ScTe₃ [Cmcm]
functional: r2SCAN+rVV10
remark: metallic, and in good metals electrons carry most of the heat
B/G ratio: 2.15
longitudinal speed of sound: 3.48 km s⁻¹
transverse acoustic velocity: 1.86 km s⁻¹
mean acoustic wave velocity: 2.08 km s⁻¹
Debye characteristic temperature: 204 K
κ_min: 0.44 W/(m K)

Ti₅Te₈ [C2/m]
functional: r²SCAN
shear modulus μ: 33 GPa
Young modulus: 80 GPa

wurtzite cadmium sulfide [P6₃mc]
functional: r2SCAN+rVV10
V/N: 25 A^3/atom
lab value: volume = 25.12 Å³/atom (diffraction)

BaPd2Zn2 [I4/mmm]
functional: r²SCAN
unscreened intraband plasma energy: 4.64 eV
lowest bare plasma energy over all polarisations: 3.48 eV
position of the lowest plasmon resonance: 9.59 eV
plasmonic FOM (−Re ε/Im ε) at 633 nm: 0.14
solar absorptivity of the opaque material: 40 %
visible light transmittance of a 10 nm film: 29 %

ordered CsLiPSe₃ [C2/m]
functional: r2SCAN+rVV10
mean Bader effective charge QB of Cs: 0.80 e
mean Bader effective charge QB of Li: 0.88 e
mean Bader effective charge QB of P: 0.41 e
mean Bader effective charge QB of Se: -0.70 e

La2EuRhPt2Pb3 [Amm2]
functional: r²SCAN
lead 6s occupation number per atom: 1.5
mean energy of the filled lead 6s states measured from the Fermi level: -8.88 eV
lead 6p occupation number per atom: 2.6
mean energy of the filled lead 6p states measured from the Fermi level: -2.51 eV

Rh₂FeSi [Cmcm]
functional: r²SCAN
mean Rh Bader volume: 16.2 Å³
mean Fe Bader volume: 10.6 Å³
mean Si Bader volume: 9.9 Å³

guanidinium tribromocadmate [C2/c]
functional: HSE
theoretical energy band gap: 4.5 eV